Formula	Symmetry	Case	Method	Remark	Result	experimental value
calcium ferrite	Cmcm	-	r2SCAN+U	-	mean force-constant self-term for Ca 159 N/m; mean force-constant self-term for Fe 225 N/m; mean force-constant self-term for O 173 N/m	-
BaBiAlS₄	P2₁/m	conduction electrons	HSE06+SOC	-	Seebeck coefficient at 600 K and a carrier concentration of 1e+18 cm⁻³ -740 uV/K; Seebeck coefficient at 600 K and a carrier concentration of 1e+19 cm⁻³ -542 uV/K; Seebeck coefficient at 600 K and a carrier concentration of 1e+20 cm⁻³ -344 uV/K; Seebeck coefficient at 600 K and a carrier concentration of 1e+21 cm⁻³ -144 uV/K	-
ordered YGa₀.₅Al₀.₅	Fm3̄m	-	r2SCAN	-	interband ε2 at 0.5 eV 1.9; interband ε2 at 0.75 eV 8.2; interband ε2 at 1 eV 18; interband ε2 at 1.25 eV 37; interband ε2 at 1.5 eV 40; interband ε2 at 2 eV 30	-
ordered CsBr₀.₂Cl₀.₈	I4/m	-	r2SCAN+rVV10	-	splitting of the top two valence bands 0.09 eV	-
Mg₂P₂Se₆	R3̄	Se-site Sb	r2SCAN+rVV10 with HSE06 band edges	-	(1+/0) donor level below the conduction band 2.34 eV; (0/1-) acceptor level above the valence band 1.47 eV; (0/1-) acceptor level below the conduction band 1.54 eV	-
tetragonal AgAlSe₂(110) with a tetragonal AgInS₂(110) overlayer, fit 2	-	-	r2SCAN+rVV10	not checked against measurements	valence band discontinuity ΔEv (positive if higher in AgInS₂) 0.00 eV; conduction band discontinuity ΔEc (positive if higher in AgInS₂) -0.99 eV	-
LiCuCO₃	P2₁/c	Cu-site Pm	r2SCAN with HSE06 band edges	further charges may be stable	0–0 transition energy for electron capture starting from charge state +1 2.26 eV; relaxation energy for electron capture in charge state +1 1.00 eV; average phonon energy for electron capture in charge state +1 59 meV; classical energy barrier to non-radiative electron capture by the defect in charge state +1 0.39 eV; Eem (radiative e⁻ capture, initial charge +1) 1.25 eV; emission FWHM at 300 K for electron capture in charge state +1 0.64 eV	-
MnGa₂Te₃S	P1	-	r2SCAN+rVV10 and PBEsol+U	signs depend on the cell's orientation	piezoelectric matrix element e21 (stress-charge form) 0.06 C/m2; piezoelectric matrix element e22 (stress-charge form) -0.04 C/m2; piezoelectric matrix element e23 (stress-charge form) 0.03 C/m2; piezoelectric matrix element e24 (stress-charge form) -0.01 C/m2; piezoelectric matrix element e25 (stress-charge form) 0.01 C/m2; piezoelectric matrix element e26 (stress-charge form) -0.01 C/m2	-
bismuth oxysulfide	Pnnm	+0.5% (100) biaxial strain	PET-OMat-S (machine-learned potential)	-	atomic volume 18.6 Å³ per atom	-
AgZnCrF₆	P3̄1c	-	r2SCAN+U	-	maximum phonon frequency 583 cm⁻¹; average phonon wavenumber 267 cm⁻¹; θD (from mean phonon frequency) 512 K; largest phonon band gap 34 cm⁻¹; zero-point vibrational energy 49.6 meV atom⁻¹; specific heat at constant volume at 298 K 0.560 J/(g K)	-
CuAgAl₂Se₂Te₂	P1	-	SG4	-	electron effective mass m* 0.11 m₀	-
Pd2InAl	P4/mmm	-	r2SCAN	-	K0 146 GPa	-
Mg2MoIr5B2	P4/mbm	-	r2SCAN	-	450 nm reflectance 51 %; 550 nm reflectance 49 %; 633 nm reflectance 49 %; 650 nm reflectance 50 %	-
Nb₅Ga₁₃	Cmmm	-	r2SCAN	-	Bader partial charge averaged over Nb sites 0.75 e; Bader partial charge averaged over Ga sites -0.29 e	-
Li₂HgSiO₄	I4̄2m	-	r2SCAN	-	electron effective mass m* 0.37 m₀	-
diamond cubic silicon	Fd3̄m	substitutional Te, under the most favorable growth conditions for the defect	r2SCAN with HSE06 band edges	further charges may be stable	defect formation energy E^f for a mid-gap Fermi level 1.96 eV	-
NaBiIn₄S₈	R3m	-	r2SCAN+SOC	-	valence-band spin-splitting energy 3 meV; conduction-band spin splitting 0.00 meV; spin-splitting parameter α of the conduction band 0.05 eV Å	-
olivine-type lithium iron arsenate	-	-	r2SCAN+U	-	theoretical minimum direct energy gap 2.19 eV	-
2H-molybdenum sulfide selenide	P6₃mc	-	HSE06	-	theoretical minimum direct energy gap 1.96 eV; bandgap calculated with spin–orbit coupling (SOC) 1.35 eV	MoSeS (P3m1): band gap = 1.96 eV (film, 1 layer, 13 K, scanning tunnelling spectroscopy)
TiRuSi	Ima2	-	r2SCAN	-	titanium 3d occupation number per atom 2.9; Ti 3d-band center vs. EF (occupied states) -2.35 eV; ruthenium 4d occupation number per atom 7.4; Ru 4d-band center vs. EF (occupied states) -2.99 eV; silicon 3p occupation number per atom 3.0; Si 3p-band center vs. EF (occupied states) -3.85 eV	-
Ba₂LaRuO₆	R3̄	uniaxially strained by +0.8% along [11̄00]	HSE06	-	atomic volume 15.5 Å³ per atom	unstrained Ba2LaRuO6 (P-1): volume = 15.59 Å³/atom (diffraction)
Cu3Ge	Pm-3m	-	r2SCAN	-	nearest-neighbour Cu–Cu distance 2.60 Å; shortest Cu–Ge distance 2.60 Å	-
LaPd₃Bi₃	P6₃/m	-	r2SCAN+rVV10	-	real relative permittivity (n² − k²) at 633 nm -1.1; imaginary part of the dielectric function at 633 nm 17	-
K3PaSn2S6	C2/m	W on Pa's site, in the growth that favours it most	r2SCAN+rVV10 with HSE06 band edges	-	ΔEf(q = +1) with the Fermi energy at the VBM 1.13 eV; ΔEf(q = 0) with the Fermi energy at the VBM 1.97 eV; ΔEf(q = -1) with the Fermi energy at the VBM 3.05 eV; ΔEf(q = -2) with the Fermi energy at the VBM 4.38 eV	-